compound & space group & case & theory & remark & result & experimental value \\
\hline
C$_8$H$_2$Ni$_2$O$_6$ & R3m & - & r2SCAN+rVV10 & - & modulus of elasticity in shear 7.4 GPa; E 19.7 GPa; ν 0.33; crystal density 1.21 g/cc; bulk modulus under hydrostatic loading 19.1 GPa; universal anisotropy factor A$_U$ 17 & - \\
LaYPd$_2$As$_2$ & P$\bar{3}$m1 & (10$\bar{1}$2) facet, As termination above Pd & r2SCAN & - & vacuum work function 3.27 eV & - \\
ordered Mg$_{0.75}$Cd$_{0.25}$Se & Pmn2$_1$ & - & r2SCAN+rVV10 & - & crystal density 3.91 g/cc; decomposition energy ΔE$_d$ (compound minus competing phases) 15 meV per atom; cohesive energy 3.47 eV per atom & - \\
LaFe$_2$Br$_8$ & Cm & - & r2SCAN+U+rVV10 & - & magnetic moment 0.00 μB per atom & - \\
BaSn$_3$S$_6$ & P2$_1$/m & - & r2SCAN+rVV10 & - & b-axis hole mass m$_h$,b 1.2 m₀; m$_h$* (5° from c) 2.5 m₀; hole mass 5° off the bc-plane normal 16 m₀ & - \\
CaS (100) (Fm$\bar{3}$m)/InSe (0001) (P6$_3$/mmc) interface & - & - & r2SCAN+rVV10 & - & work of interfacial separation 0.268 J/m^2; minimum distance across the interface d$_{min}$ 3.40 angstrom; interfacial dipole energy -0.190 eV & - \\
SrLaTi$_2$O$_6$ & Pc & - & r2SCAN+U & - & formation enthalpy -3.52 eV per atom & - \\
zinc-blende boron monophosphide & F$\bar{4}$3m & - & r2SCAN+SOC & - & 900 K intrinsic carrier concentration 2.2e+16 cm^-3 & - \\
Y$_3$GaO$_6$ & Cmc2$_1$ & +2% equibiaxial strain in (001), other strain components zero & PBEsol & - & energy difference ΔE with respect to the unstrained lattice 9.716 meV per atom; avg. in-plane stress (+ = tension) 5.976 GPa & - \\
vanadium trifluoride oxide (VOF$_3$) & P2$_1$/c & point defect O$_{\mathrm{F}}$, crystallographic site 4e, x/a = 0.15, y/b = 0.64, z/c = 0.05 & HSE06 & - & transition level ε(2+/+) measured from the VBM 2.14 eV; transition level ε(2+/+) measured down from the CBM 3.26 eV; transition level ε(+/0) measured from the VBM 2.22 eV; transition level ε(+/0) measured down from the CBM 3.18 eV; transition level ε(0/−) measured from the VBM 3.19 eV; transition level ε(0/−) measured down from the CBM 2.21 eV & - \\
AgZn$_2$AlS$_4$ & I$\bar{4}$2m & - & r2SCAN & - & Ag 4d orbital occupancy per atom 9.8; band center ε_4d − E$_{VBM}$ of occupied Ag states -2.58 eV; Zn 3d orbital occupancy per atom 10; band center ε_3d − E$_{VBM}$ of occupied Zn states -6.36 eV; Al 3p orbital occupancy per atom 1.6; S 3p orbital occupancy per atom 5.0 & - \\
Ba$_3$SrGa$_3$ & P6$_3$/mmc & - & r2SCAN & - & average atomic basin volume of barium from Bader analysis 33.0 Å3; average atomic basin volume of strontium from Bader analysis 26.4 Å3; average atomic basin volume of gallium from Bader analysis 39.2 Å3 & - \\
P$_2$Te$_2$S & R$\bar{3}$m & - & r2SCAN+D3(BJ) & - & harmonic average of the effective mass of holes over crystal directions 0.250 m₀ & - \\
LiSrP & P63/mmc & - & r2SCAN shifted to the HSE06 gap & - & computed absorption edge offset above E$_g$ 0.13 eV; lowest photon energy with direct absorption coefficient α$_{dir}$ ≥ 10 μm⁻¹ 2.93 eV; direct-transition absorption coefficient α(589 nm) 0.00 per μm; ideal solar cell efficiency for a 0.5 μm thick absorber with direct absorption only 17.0 % & - \\
Fe$_2$Co$_3$Ge & P$\bar{3}$m1 & - & r2SCAN & - & Fe-3d N(E$_F$) per eV per Fe atom 0.11; Co-3d N(E$_F$) per eV per Co atom 0.095; Ge-4s N(E$_F$) per eV per Ge atom 0.033; Ge-4p N(E$_F$) per eV per Ge atom 0.22 & - \\
ThTcAl & Pnma & - & r2SCAN & - & DOS(E$_F$) 0.43 per eV per atom & - \\
BaPtAs$_2$ & P2/m & - & HSE06 & - & computed band-gap energy (incl. SOC) 0.00 eV & - \\
TiNi$_6$Pt$_4$ZnAl$_8$ & P4mm & (1110) facet & r2SCAN & - & r2SCAN E$_{ads}$(CH$_4$, molecular) -0.27 eV & - \\
Rb$_2$TlAlSb$_2$ & Ibam & - & r2SCAN+rVV10 & - & Sb quadrupolar coupling constant C$_Q$ (absolute value) 107 MHz; maximum antimony nuclear quadrupole resonance (NQR) frequency 31.2 MHz & - \\
BiCu$_7$O$_{12}$ & Im$\bar{3}$ & - & r2SCAN & - & formation energy relative to the convex hull 29 meV per atom; cohesive energy 3.87 eV per atom; crystal density 7.30 g/cc; formation energy with SOC -0.665 eV per atom & - \\
SmAgPb & P63mc & - & r2SCAN & - & volume-normalised absorption cross-section of a small spherical particle in water over 400–700 nm 12 μm²/μm³; volume-normalised absorption cross-section of a small spherical particle in water over 700–1350 nm 2.8 μm²/μm³ & - \\
C$_{10}$H$_{10}$Au$_2$Cl$_2$N$_2$O$_2$ & P$\bar{1}$ & - & r2SCAN+D3(BJ) & doubtful & harmonic average of the effective mass of holes over crystal directions 5.812 m₀ & - \\
Ba$_3$Ga$_{10}$GeO$_{20}$ & C2/m & - & r2SCAN & - & formation enthalpy -2.32 eV per atom & - \\
ordered Sc$_{0.25}$Ga$_{0.25}$Al$_{0.5}$N & Cmmm & uniaxial strain ∥ [100]: -1.5% & r2SCAN & - & lowest zone-centre optic mode frequency (negative when imaginary) 194.1 cm⁻¹ & - \\
Er$_2$B$_2$O$_5$Cl$_2$ & Pbam & - & r2SCAN & - & average Er vibrational frequency ω$_{av}$ 133 cm⁻¹; average B vibrational frequency ω$_{av}$ 905 cm⁻¹; average O vibrational frequency ω$_{av}$ 511 cm⁻¹; average Cl vibrational frequency ω$_{av}$ 138 cm⁻¹ & - \\
LaAuIn$_3$ & I4mm & - & r2SCAN & - & In 5s orbital occupancy per atom 1.1; occupied In 5s band centre relative to E$_F$ -5.89 eV; In 5p orbital occupancy per atom 2.2; occupied In 5p band centre relative to E$_F$ -3.13 eV & - \\
sulvanite-type copper tantalum sulfide & - & - & r2SCAN shifted to the HSE06 gap & - & long-wavelength refractive index 2.46; high-frequency dielectric constant 6.06; index of refraction at 589 nm 2.62; reciprocal dispersive power 12; lowest photon energy with direct absorption coefficient α$_{dir}$ ≥ 1 μm⁻¹ 3.46 eV; computed absorption edge offset above E$_g$ 0.53 eV & Cu3TaS4 (P-43m): refractive index 2.45 (film, at 477 nm, optical interference fringes) \\
AgZnPS$_4$ & Pna2$_1$ & point defect Vac$_{\mathrm{Ag}}$, in the growth environment that most promotes this defect & r2SCAN with HSE06 band edges & further charges may be stable & formation energy at the VBM for charge state +1 0.47 eV; formation energy at the VBM for charge state 0 0.89 eV; formation energy at the VBM for charge state -1 1.41 eV & - \\
Ni$_3$Mo$_8$N$_{12}$ & P$\bar{3}$1m & - & r2SCAN & - & bulk modulus K 299 GPa & - \\
Ag4SiS4 & C2 & - & r2SCAN & - & index of refraction (polarization at polar angle 75° from z, azimuth 0° from x) 2.514; index of refraction (polarization at polar angle 15° from z, azimuth 180° from x) 2.778; refractive index for light polarized along the b axis 2.833 & - \\
LiPuO$_4$ & P2$_1$/c & - & HSE06 & - & computed energy band gap 3.20 eV & - \\
uranium difluoride dioxide (UO$_2$F$_2$) & - & point defect Se$_{\mathrm{F}}$ in a sheet, on 1 of 14 sublattice sites & PBEsol+U & doubtful: the result may have an error that comes from the set-up or the analysis & ionization energy 7.56 eV & - \\